We ran HSE06 on GaLiSi2O6 (C2/c, monoclinic) and found that its calculated min. direct gap is 6.64 eV, its volumetric mass density is 3.72 g/cm³ and its decomposition energy (negative if stable) is 39 meV per atom.
We ran PBEsol on Mg2Si (Fm-3m) (-0.5% biaxial strain in the (110) plane) and found that its softest optical mode frequency at q = 0 (negative if unstable) is 259.3 cm⁻¹.
When Ca3AsCl3 (Pm-3m, cubic) (fixed Ca3PCl3 cell) is calculated with PBEsol, the G_Hill is 29.07 GPa, the E_Hill is 72.40 GPa, the C11 is 114.0 GPa, the C12 is 14.05 GPa and the C44 is 19.90 GPa.
We ran rev-vdW-DF2 on HfSiC2 (R3m, rhombohedral) (remark: doubtful) and found that its electron band mass is 0.47 m₀.
When K3Mn2P2F (I4/mmm) is calculated with r2SCAN, the net magnetic moment μ is 0.00 μB per atom.
When LiBeN (Pnma) is calculated with r2SCAN, the volumetric mass density is 1.92 g/cm³, the decomposition energy (negative if stable) is 38 meV per atom and the atomization energy per atom is 4.35 eV per atom.
We ran PBEsol on ZrO2 (P42/nmc) (+1% uniaxial strain along [110]) and found that its E_strained − E_unstrained is 1.353 meV per atom and its longitudinal stress in uniaxial tension (+) or compression (−) is 4.205 GPa.
We ran PBEsol on TaVN2 (P-6m2) (on the lattice of TaNbN2) (remark: doubtful) and found that its density of states within about 0.2 eV of the Fermi energy is 0.086 states/eV per atom.
When V6Cr9KO20 (P-1, triclinic) is calculated with r2SCAN+U (remark: the magnetic order is undecided), the max. atomic moment is 2.99 μB.
We ran vdW-DF-C09 on Al3Pt2 (P-3m1, trigonal) and found that its density of states within about 0.2 eV of the Fermi energy is 0.175 states/eV per atom.
We ran r2SCAN with independent particles and HSE06's gap, where absorption reaches 1 per μm on Ba3(AsO4)2 (tribarium diarsenate) (R-3m, rhombohedral) (gap: HSE06, wavelength: 589, thickness: 500) (remark: by direct transitions alone, 0.33 eV above the indirect gap) and found that its threshold energy hν for an absorption coefficient of 1 per micron is 6.61 eV.
When VTaC (P3m1, trigonal) is calculated with PET-OMat-S (machine-learned potential), the formation energy per atom is -0.53 eV per atom.
When CdHTeF (P63) is calculated with HSE06, the calculated min. direct gap is 2.12 eV.
We ran PBEsol on Ru (elemental ruthenium) and found that its density of states within about 0.4 eV of the Fermi energy is 0.785 states/eV per atom.
Measurements on HfSiO4 (I41/amd) find a formation enthalpy of -2050 kJ/mol (powder, 298 K, drop solution calorimetry). When HfSiO4 (I41/amd) is calculated with r2SCAN, the formation energy per atom is -3.45 eV per atom.
In the lab, CdS (F-43m) shows a highest zone-centre phonon of 246 cm⁻¹ (film, 4.1 nm, 100 K, in situ resonant Raman). When cubic cadmium monosulfide (F-43m, cubic) (at a pressure of 1 GPa) is calculated with PBEsol (remark: without LO-TO splitting), the maximum zone-center phonon frequency (no LO-TO splitting) is 242 cm⁻¹.